Crystal; Symmetry; Case; Functional; Remark; Result; measured
Ca3(BO3)2; #58; -; r2SCAN, quasi-harmonic to first order, at constant pressure, with the electrons' part, if any; -; constant-pressure heat capacity Cp at 300 K computed with the r2SCAN functional 187 J/(mol K); Ca3(BO3)2 (R-3c): heat capacity = 187.9 J/(mol K) (298 K)
Sn-alloyed AgIn2 (Sn site fraction 4/16 on the In sublattice); -; -; r2SCAN; -; "ΔV/V on formation from the elements -3.50 %; formation energy (E_form) -0.0234 eV/atom; energy above the convex hull of competing phases 0.015 eV/atom"; -
Ti2MoIr; Fm-3m; -; PET-OMAD-S (machine-learned potential); -; "lowest ω_opt(Γ) (< 0 if imaginary) 181.9 1/cm; average linear CTE at 300 K 7.866 ppm/K; macroscopic Grüneisen parameter at 300 K 1.826; Cp at 300 K 93.44 J/(mol K); S(298.15 K) 116.32 J/(mol K)"; -
brookite TiO2; Pbca; -; r2SCAN; -; "equilibrium volume at 300 K 10.83 Å³/atom; theoretical density at a temperature of 300 K 4.08 g/cm³; bulk modulus K0 in the static approximation 216 GPa; bulk modulus B at 0 K 210 GPa; bulk modulus B at 300 K 207 GPa; constant-pressure heat capacity at 300 K 56.1 J/(mol K)"; "volume = 10.72 Å³/atom (diffraction), density = 4.119 g/cm³ (brookite, 298 K, X-ray diffraction), heat capacity = 53.7 J/(mol K) (brookite, 292 to 322 K); TiO2 (rutile, P42/mnm): bulk modulus = 206 GPa"
LaPd9Zn3; #12; -; r2SCAN; -; "energy above the ground-state hull 42 meV per atom; atomisation energy per atom 4.02 eV/atom; density of states at the Fermi level 0.35 per eV per atom; bare Sommerfeld coefficient 10.9 mJ/(mol K²); volumetric mass density 10.32 g/cm³"; -
β-Ag2Te; #14; -; r2SCAN; -; "entropy of lattice vibrations at 50 K 35.7 J/(mol K); entropy of lattice vibrations at 100 K 75.9 J/(mol K); entropy of lattice vibrations at 200 K 124.5 J/(mol K); entropy of lattice vibrations at 298 K 153.6 J/(mol K); entropy of lattice vibrations at 600 K 205.5 J/(mol K); entropy of lattice vibrations at 1000 K 243.6 J/(mol K)"; standard entropy = 154.8 J/(mol K) (298 K)
amorphous Ge22Se78; -; -; r2SCAN+rVV10; a learned potential made the glass; "lattice vibrational entropy at 300 K 4.94 k_B per atom; zero-point vibrational energy 27.7 meV per atom"; -
Ti2CrCoPt2Al2; #47; uniaxial strain ε = +1.5% along [100]; PBEsol+DMFT; -; Sommerfeld parameter γ 13.568 mJ/(mol K²); -
Sc2HfAs2; P4/mbm; -; r2SCAN; -; "energy above the ground-state hull 105 meV per atom; atomisation energy per atom 5.20 eV/atom; density of states at the Fermi level 0.45 per eV per atom; bare Sommerfeld coefficient 5.30 mJ/(mol K²); volumetric mass density 7.18 g/cm³; formation enthalpy with spin-orbit coupling -1.170 eV/atom"; -
MnGa4; #229; -; PBEsol+DMFT; -; Sommerfeld parameter γ 19.105 mJ/(mol K²); Sommerfeld coefficient = 9.15 mJ/(mol K²) (at low temperatures, by relaxation calorimetry, on several crystals glued together)
MnVI6; #12; -; r2SCAN+U+rVV10; -; "energy above the ground-state hull 88 meV per atom; density of states at the Fermi level 0.73 per eV per atom; bare Sommerfeld coefficient 13.84 mJ/(mol K²); volumetric mass density 5.08 g/cm³; formation enthalpy with spin-orbit coupling -0.523 eV/atom"; -
V4Pt5Au; #123; -; PBEsol+DMFT; -; Sommerfeld parameter γ 22.66 mJ/(mol K²); -
Sc3Fe2Cu6Ni; #166; -; PBEsol+DMFT; -; Sommerfeld parameter γ 83.35 mJ/(mol K²); -
Ca3IrAg; #69; -; r2SCAN; -; "energy above the ground-state hull 35 meV per atom; atomisation energy per atom 3.56 eV/atom; density of states at the Fermi level 0.43 per eV per atom; bare Sommerfeld coefficient 5.10 mJ/(mol K²); volumetric mass density 5.47 g/cm³; formation enthalpy with spin-orbit coupling -0.294 eV/atom"; -
Zr2VAlN2; #44; lattice fixed to that of Ti2VAlN2; PBEsol+DMFT; -; Sommerfeld parameter γ 10.842 mJ/(mol K²); -
delta′-NbN; -; -; PBEsol+DMFT; -; Sommerfeld parameter γ 1.052 mJ/(mol K²); NbN (phase not stated): Sommerfeld coefficient = 2.6 mJ/(mol K²) (low-temperature specific heat)
La4InSnN; Cmcm; -; r2SCAN; -; "energy above the ground-state hull 65 meV per atom; atomisation energy per atom 4.69 eV/atom; density of states at the Fermi level 0.47 per eV per atom; bare Sommerfeld coefficient 7.77 mJ/(mol K²); volumetric mass density 6.22 g/cm³; formation enthalpy with spin-orbit coupling -0.957 eV/atom"; -
BaSr2S3; #164; -; PET-OMAD-S (machine-learned potential); -; S(298.15 K) 218.88 J/(mol K); -
Mg3Rh3In; #166; -; r2SCAN; -; "energy above the ground-state hull 8 meV per atom; atomisation energy per atom 3.93 eV/atom; density of states at the Fermi level 0.29 per eV per atom; bare Sommerfeld coefficient 4.76 mJ/(mol K²); volumetric mass density 6.87 g/cm³"; -
SrAgAu; #62; -; r2SCAN; -; "energy above the ground-state hull 0.0 meV per atom; atomisation energy per atom 3.27 eV/atom; density of states at the Fermi level 0.30 per eV per atom; bare Sommerfeld coefficient 2.13 mJ/(mol K²); volumetric mass density 8.73 g/cm³; formation enthalpy with spin-orbit coupling -0.575 eV/atom"; -
HfZrRh4; F-43m; -; PBEsol+DMFT; -; Sommerfeld parameter γ 17.562 mJ/(mol K²); -
Ru7B3; #186; -; r2SCAN; -; "energy above the ground-state hull 72 meV per atom; atomisation energy per atom 6.41 eV/atom; density of states at the Fermi level 0.81 per eV per atom; bare Sommerfeld coefficient 19.1 mJ/(mol K²); volumetric mass density 10.84 g/cm³"; density = 10.789 g/cm³ (X-ray)
SnIrTe4; C2/m; -; r2SCAN+rVV10; -; "energy above the ground-state hull 32 meV per atom; atomisation energy per atom 3.77 eV/atom; density of states at the Fermi level 0.42 per eV per atom; bare Sommerfeld coefficient 5.88 mJ/(mol K²); volumetric mass density 8.18 g/cm³; formation enthalpy with spin-orbit coupling -0.248 eV/atom"; -
Ba6RhPt2Ag; #146; -; r2SCAN; -; "energy above the ground-state hull 64 meV per atom; atomisation energy per atom 3.66 eV/atom; density of states at the Fermi level 0.60 per eV per atom; bare Sommerfeld coefficient 14.1 mJ/(mol K²); volumetric mass density 5.92 g/cm³; formation enthalpy with spin-orbit coupling -0.436 eV/atom"; -
CaLaY2Te4; #10; -; r2SCAN+rVV10; -; "energy above the ground-state hull 30 meV per atom; atomisation energy per atom 4.84 eV/atom; density of states at the Fermi level 0.51 per eV per atom; bare Sommerfeld coefficient 9.60 mJ/(mol K²); volumetric mass density 5.86 g/cm³; formation enthalpy with spin-orbit coupling -1.693 eV/atom"; -
Zr4AlGe; #124; -; r2SCAN; -; "energy above the ground-state hull 21 meV per atom; atomisation energy per atom 5.62 eV/atom; density of states at the Fermi level 0.75 per eV per atom; bare Sommerfeld coefficient 10.62 mJ/(mol K²); volumetric mass density 6.27 g/cm³"; -
Mg2Ag4Ga5; Immm; -; r2SCAN; -; "energy above the ground-state hull 53 meV per atom; atomisation energy per atom 2.69 eV/atom; density of states at the Fermi level 0.33 per eV per atom; bare Sommerfeld coefficient 8.5 mJ/(mol K²); volumetric mass density 6.92 g/cm³"; -
YB2C; #135; -; r2SCAN; -; "energy above the ground-state hull 0.0 meV per atom; atomisation energy per atom 6.64 eV/atom; density of states at the Fermi level 0.12 per eV per atom; bare Sommerfeld coefficient 1.12 mJ/(mol K²); volumetric mass density 4.72 g/cm³"; -
La2RuAg; #225; -; r2SCAN; -; "energy above the ground-state hull 98 meV per atom; atomisation energy per atom 4.45 eV/atom; density of states at the Fermi level 0.68 per eV per atom; bare Sommerfeld coefficient 6.40 mJ/(mol K²); volumetric mass density 8.20 g/cm³"; -
TaNb2Au6; #166; 6 GPa; PBEsol+DMFT; -; Sommerfeld parameter γ 6.777 mJ/(mol K²); -
Sr3SiO; #74; -; PBEsol; -; "lowest ω_opt(Γ) (< 0 if imaginary) 14.52 1/cm; average linear CTE at 300 K 13.88 ppm/K; macroscopic Grüneisen parameter at 300 K 1.373; Cp at 300 K 119.00 J/(mol K); S(298.15 K) 178.60 J/(mol K)"; -
Ca2Ni3PtAs4; #115; -; r2SCAN; -; "energy above the ground-state hull 46 meV per atom; atomisation energy per atom 4.26 eV/atom; density of states at the Fermi level 0.50 per eV per atom; bare Sommerfeld coefficient 11.9 mJ/(mol K²); volumetric mass density 7.41 g/cm³; formation enthalpy with spin-orbit coupling -0.731 eV/atom"; -